Computed values

| crystal | space group | measured | functional | remark | result |
|---|---|---|---|---|---|
| MnIrCoGe | F-43m | - | DFT-r2SCAN | - | C12 183.6 GPa; C44 111.0 GPa; largest on-site spin moment 3.545 μB; Poisson's ratio νH in the Hill approximation 0.337; polycrystalline longitudinal sound velocity 5.141 km/s; transverse acoustic velocity vT in polycrystalline form 2.549 km/s |
| MnTe | P63/mmc | ordered moment = 4.62 μB (for Mn, at 2 K, by neutron diffraction, on a single crystal) | DFT-PBEsol | not the ground state | C12 36.89 GPa; C13 25.93 GPa; C33 62.62 GPa; C44 41.39 GPa; largest on-site spin moment 3.519 μB; Poisson's ratio νH in the Hill approximation 0.227 |
| B2 PuTe | - | - | vdW-DF2 | - | C12 24.99 GPa; C44 17.24 GPa; largest on-site spin moment 5.648 μB; Poisson's ratio νH in the Hill approximation 0.293; polycrystalline longitudinal sound velocity 2.717 km/s; transverse acoustic velocity vT in polycrystalline form 1.470 km/s |